Calculated properties

Compound & Space group & Case & Method & Remark & Result & experimental value \\
\hline
Ni3Yb2B6 & #65 & - & r2SCAN & - & ρλ along the worst axis 28.7 ×10⁻¹⁶ Ω m² & - \\
GeSb2Te4 & #160 & - & rVV10 & - & a-axis lattice constant 4.320 Å; c-axis length 43.20 Å; ρ_calc 5.897 g cm⁻³; average distance from each atom to its closest neighbor 3.022 Å; distance from tellurium to the closest atom in its first coordination shell 2.878 Å; distance from tellurium to the furthest atom in its first coordination sphere 3.360 Å & GeSb2Te4 (stable, layered, R-3m): density 6.467 g/cm³ (calculated from lattice parameters) \\
ScZn2 & P63/mmc & (0001) surface, ending in Sc over Zn and, on the other side, ending in 3 Zn over Sc & r2SCAN & - & average surface energy of the two slab faces 1.51 J/m^2; average of the principal surface stresses (mean of both faces, tension positive) 1.2 N/m & - \\
AlAu6Y & #12 & neutral Al vacancy defect (Vac_Al), supercell size: 32 atoms, reference: pure elements & PBEsol & - & energy of formation 1.7 eV & - \\
Mn2Au5 & C2/m & (100) surface, ending in Au over Au and Mn & r2SCAN & - & local moment on the manganese atoms nearest the surface 4.35 μB & - \\
Li2HPSe4 & P1 & - & r2SCAN & - & conduction-band effective mass 1.21 m_0 & - \\
dititanium oxide (01-11) deposited on boron arsenide (110) & - & - & r²SCAN+rVV10 with HSE06 band edges & this method failed a lab check: a barrier's change between two metals on one substrate & Schottky barrier Φ_n 1.21 eV; Schottky barrier Φ_p 0.543 eV & - \\
bismuthinite (Bi2S3) & - & - & r²SCAN0 & - & formation energy -0.4 eV/atom & formation enthalpy -143.1 kJ/mol (298 K, tabulated standard enthalpy of formation) \\
Ba7FeB6O18 & #148 & - & r²SCAN+U & - & Ba 5d projected DOS at the Fermi level (states/eV per Ba atom) 0.044; Fe 3d projected DOS at the Fermi level (states/eV per Fe atom) 0.29; B 2p projected DOS at the Fermi level (states/eV per B atom) 0.003; O 2p projected DOS at the Fermi level (states/eV per O atom) 0.62 & - \\
HgCuAgSiSe4 & #82 & Li replacing Hg (Li_Hg) & r²SCAN with HSE06 band edges & - & acceptor level (−/0) above E_v 0.04 eV; acceptor level (−/0) below E_c 0.81 eV & - \\
BiAsF8 & #11 & - & r²SCAN+rVV10 & - & Bi-site V_zz 15.3 ×10²¹ V/m²; η_Q(Bi) 0.35; absolute value of the nuclear quadrupole coupling constant of bismuth 156 MHz; highest-frequency Bi NQR line 25.7 MHz; As-site V_zz 5.01 ×10²¹ V/m²; η_Q(As) 0.55 & - \\
PdCo5 & #164 & 15 GPa & r2SCAN & - & frequency of the lowest Γ-point optical mode (negative values denote imaginary frequencies) 75.41 cm⁻¹ & - \\